Computed values

Within r2SCAN, GdScB4C4 (P4/m) is found to have a maximum local magnetic moment of 6.97 μB, a Js of 0.00 T, a magnitude of the spin polarisation P at the Fermi energy of 0.0 % and an energy gain of the FM state over the most stable alternative spin configuration of -1 meV per magnetic atom. ScMnIn (Imma, orthorhombic) was studied in r2SCAN, where its maximum local magnetic moment equals 3.85 μB, its Js equals 0.00 T, its magnitude of the spin polarisation P at the Fermi energy equals 0.0 % and its energy gain of the FM state over the most stable alternative spin configuration equals -12 meV per magnetic atom. Re4CoAl3 (P4/mmm) was studied in r2SCAN, where its maximum local magnetic moment equals 0.61 μB, its Js equals 0.03 T, its magnitude of the spin polarisation P at the Fermi energy equals 6 % and its energy gain of the FM state over the most stable alternative spin configuration equals 0.0 meV per magnetic atom. Within r2SCAN, CsCo2S2 (I4/mmm) (remark: the magnetic order is undecided) is found to have a maximum local magnetic moment of 2.22 μB, a Js of 0.00 T, a magnitude of the spin polarisation P at the Fermi energy of 0.0 % and an energy gain of the FM state over the most stable alternative spin configuration of 0.0 meV per magnetic atom. Li2NiTiO4 (P2/c, monoclinic) was studied in r2SCAN+U, where its maximum local magnetic moment equals 1.69 μB, its Js equals 0.00 T and its energy gain of the FM state over the most stable alternative spin configuration equals -4 meV per magnetic atom. Ca2YbTaO6 (P21/c, monoclinic) was studied in r2SCAN, where its maximum local magnetic moment equals 0.94 μB and its Js equals 0.00 T. Within r2SCAN+rVV10, Cs4CoO2Te (Immm) is found to have a maximum local magnetic moment of 1.99 μB, a Js of 0.00 T and an energy gain of the FM state over the most stable alternative spin configuration of -157 meV per magnetic atom. Within r2SCAN, Ti2TaCo6Ge3 (I4/mmm, tetragonal) is found to have a maximum local magnetic moment of 1.28 μB, a Js of 0.54 T, a magnitude of the spin polarisation P at the Fermi energy of 100 % and an energy gain of the FM state over the most stable alternative spin configuration of 104 meV per magnetic atom. MgNiO2 (P4/mmm, tetragonal) was studied in r2SCAN+U+rVV10, where its maximum local magnetic moment equals 1.65 μB, its Js equals 0.00 T and its energy gain of the FM state over the most stable alternative spin configuration equals -132 meV per magnetic atom. Ti2FeB2 (Cmmm, orthorhombic) was studied in r2SCAN, where its maximum local magnetic moment equals 1.45 μB, its Js equals 0.00 T, its magnitude of the spin polarisation P at the Fermi energy equals 0.0 % and its energy gain of the FM state over the most stable alternative spin configuration equals -5 meV per magnetic atom. Within PBE, Ba3CrS5 (P63/mcm, hexagonal) is found to have a maximum local magnetic moment of 2.55 μB, a Js of 0.00 T, a magnitude of the spin polarisation P at the Fermi energy of 0.0 % and an energy gain of the FM state over the most stable alternative spin configuration of -78 meV per magnetic atom. Experimentally, Ba3CrS5 (hexagonal, dimerized face-sharing CrS6 chains, P-62c) has an ordered moment of 1.03 μB (for Cr, 4 K, neutron powder diffraction). V3O2F4 (P42/mnm) was studied in r2SCAN, where its maximum local magnetic moment equals 1.76 μB, its Js equals 0.00 T and its energy gain of the FM state over the most stable alternative spin configuration equals -4 meV per magnetic atom. Within r2SCAN+rVV10, BaCrTe2 (Cmcm, orthorhombic) is found to have a maximum local magnetic moment of 3.57 μB, a Js of 0.00 T and an energy gain of the FM state over the most stable alternative spin configuration of -127.8 meV per magnetic atom. Ba2EuMg3Ag3 (Amm2) was studied in PBE, where its maximum local magnetic moment equals 6.83 μB, its Js equals 0.00 T, its magnitude of the spin polarisation P at the Fermi energy equals 0.0 % and its energy gain of the FM state over the most stable alternative spin configuration equals -1 meV per magnetic atom. Within r2SCAN, MnGeTeO6 (P42nm) is found to have a maximum local magnetic moment of 3.95 μB, a Js of 0.00 T, a magnitude of the spin polarisation P at the Fermi energy of 0.0 % and an energy gain of the FM state over the most stable alternative spin configuration of -18 meV per magnetic atom. Within r2SCAN, YMn2O4 (P21/m, monoclinic) is found to have a maximum local magnetic moment of 3.59 μB, a Js of 0.00 T, a magnitude of the spin polarisation P at the Fermi energy of 0.0 % and an energy gain of the FM state over the most stable alternative spin configuration of -68 meV per magnetic atom. Within r2SCAN+rVV10, UPdSb (P63mc, hexagonal) (remark: the magnetic order is undecided) is found to have a maximum local magnetic moment of 2.58 μB, a Js of 0.00 T, a magnitude of the spin polarisation P at the Fermi energy of 0.0 % and an energy gain of the FM state over the most stable alternative spin configuration of -1 meV per magnetic atom. Within r2SCAN, Sr3NiH2O3 (Pmm2, orthorhombic) is found to have a maximum local magnetic moment of 1.27 μB, a Js of 0.00 T and an energy gain of the FM state over the most stable alternative spin configuration of -245 meV per magnetic atom. Within r2SCAN+U, La4NiMn3O12 (R-3, rhombohedral) is found to have a maximum local magnetic moment of 3.81 μB, a Js of 0.64 T and an energy gain of the FM state over the most stable alternative spin configuration of 20 meV per magnetic atom. Mn2FeAsO8 (Cmmm, orthorhombic) was studied in r2SCAN+U, where its maximum local magnetic moment equals 3.95 μB, its Js equals 0.00 T and its energy gain of the FM state over the most stable alternative spin configuration equals -27 meV per magnetic atom. Within r2SCAN+U, Ni2Fe5RuO12 (R32, rhombohedral) is found to have a maximum local magnetic moment of 3.90 μB, a Js of 0.00 T and an energy gain of the FM state over the most stable alternative spin configuration of -161.6 meV per magnetic atom. Ba2MnHg2As2O2 (I4/mmm, tetragonal) was studied in r2SCAN, where its maximum local magnetic moment equals 4.08 μB, its Js equals 0.00 T, its magnitude of the spin polarisation P at the Fermi energy equals 0.0 % and its energy gain of the FM state over the most stable alternative spin configuration equals -6.1 meV per magnetic atom. CuZnMnO4 (Imma, orthorhombic) was studied in r2SCAN+U, where its maximum local magnetic moment equals 2.67 μB, its Js equals 0.32 T and its energy gain of the FM state over the most stable alternative spin configuration equals -53 meV per magnetic atom. Within r2SCAN, KCuF4 (Cmc21, orthorhombic) is found to have a maximum local magnetic moment of 1.11 μB, a Js of 0.00 T and an energy gain of the FM state over the most stable alternative spin configuration of -182 meV per magnetic atom. Within r2SCAN, V2Fe4ZnSn (P4/mmm) is found to have a maximum local magnetic moment of 2.50 μB, a Js of 0.74 T and a magnitude of the spin polarisation P at the Fermi energy of 40 %. Zr4AsTe3 (P-6m2) was studied in r2SCAN, where its maximum local magnetic moment equals 0.10 μB, its Js equals 0.03 T, its magnitude of the spin polarisation P at the Fermi energy equals 59 % and its energy gain of the FM state over the most stable alternative spin configuration equals 10 meV per magnetic atom. Li3NiSbO5 (P-1, triclinic) was studied in r2SCAN+U (remark: the magnetic order is undecided), where its maximum local magnetic moment equals 1.68 μB, its Js equals 0.00 T and its energy gain of the FM state over the most stable alternative spin configuration equals 0.0 meV per magnetic atom. Within r2SCAN, YSc2Fe6 (I41/amd) is found to have a maximum local magnetic moment of 2.53 μB, a Js of 0.90 T, a magnitude of the spin polarisation P at the Fermi energy of 59 % and an energy gain of the FM state over the most stable alternative spin configuration of 53 meV per magnetic atom. MnSnN2 (I-42d) was studied in r2SCAN, where its maximum local magnetic moment equals 3.84 μB, its Js equals 0.00 T and its energy gain of the FM state over the most stable alternative spin configuration equals -196 meV per magnetic atom. cubic elpasolite Cs2KEuCl6 was studied in r2SCAN+rVV10 (remark: the magnetic order is undecided), where its maximum local magnetic moment equals 6.10 μB, its Js equals 0.20 T and its energy gain of the FM state over the most stable alternative spin configuration equals 0.0 meV per magnetic atom. Within r2SCAN+U, FeCmO3 (Pnma, orthorhombic) is found to have a maximum local magnetic moment of 6.37 μB, a Js of 0.00 T and an energy gain of the FM state over the most stable alternative spin configuration of -137 meV per magnetic atom. Within r2SCAN, SrRh2Bi2 (I4/mmm) (remark: the magnetic order is undecided) is found to have a maximum local magnetic moment of 0.40 μB, a Js of 0.09 T, a magnitude of the spin polarisation P at the Fermi energy of 4 % and an energy gain of the FM state over the most stable alternative spin configuration of 1 meV per magnetic atom.